DFT results

formula	space group	case	method	V/N [Å^3/atom]	measured
YZnPO	R-3m	-	r²SCAN	16.4	-
rock-salt cadmium selenide	-	-	PBEsol+D3(BJ)	21.6	CdSe (P63mc): volume 28.05 Å³/atom (diffraction)
NiCa2N2	C2/m, #12	-0.5% [010] uniaxial strain	PET-OMAD-S (machine-learned potential)	14.6	unstrained NiCa2N2 (I4/mmm): volume 15.56 Å³/atom (297 K, diffraction)
Ca5GeP2	Pnma, #62	-	r²SCAN	26.4	-
C7H5BrO2	P21/c, #14	-	r2SCAN+rVV10	11.2	-
OsRbCsO2F4	Cm, #8	biaxially strained by +1.5% in the (001) plane	r²SCAN	18.0	-
cadmium telluride	-	-	r²SCAN	35.2	volume 34.01 Å³/atom (diffraction)
Zr3Sb	I-4, #82	-	r²SCAN	23.2	-
FePdSrGe2	F222, #22	-	SevenNet-l3i5 (machine-learned potential)	19.5	-
C12H15N5O3	P-1, #2	-	r2SCAN+rVV10	8.8	-
HgAlInSe2Te2	C2	-	GGA-PBEsol	29.9	-
BiZnMg3	P21/m, #11	-	r²SCAN	23.0	-
AuAgPd2	P2/m, #10	-	r²SCAN	16.1	-
NbZrO4	C2/c, #15	-	r²SCAN	11.3	-
ZrHfMg14	Pm, #6	-	r²SCAN	22.3	-
SnIn3Y4N4	P4/nmm, #129	-	r²SCAN	18.9	-
CsCl-type cobalt aluminide	-	-	r²SCAN	11.3	-
Mg2ZrO3	P-3m1	-	r²SCAN	10.3	-
CuBa10B5N12	C2/m, #12	-	r2SCAN+rVV10	19.5	-
CaRbBrCl2	P4/mmm, #123	-	r2SCAN+rVV10	32.1	-
TiPbF6	Fm-3m, #225	-1.5% [001] uniaxial strain	r²SCAN	20.0	-
Ni12NbSb3	P4/mmm, #123	-	r²SCAN	12.5	-
AlMoV4	P4/mmm, #123	-	OFR2	13.7	-
Al5Au3Mg2	Cmc21, #36	-	r²SCAN	17.9	-
PtYLiGe	F-43m, #216	-	r²SCAN	17.2	-
GaMg	I41/a, #88	-	r²SCAN	19.0	volume 19.16 Å³/atom (diffraction)
K6OSeS	P3m1	1 + 1 superlattice	AM05	28.0	-
Pu2Cs2O7	C2/m, #12	-	r²SCAN	19.2	-
stannite Cu2HgGeS4	I-42m	-2% biaxial strain in the (110) plane	HSE	19.7	unstrained Cu2HgGeS4 (I-42m): volume 19.84 Å³/atom (diffraction)
NaAlPO4F	C2/c, #15	-	r²SCAN	10.2	volume 10.22 Å³/atom (diffraction)
YNi2GeSb	I4mm	-	GGA-PBEsol	17.3	-
SiHTe	C2/m, #12	-	r2SCAN+rVV10	27.1	-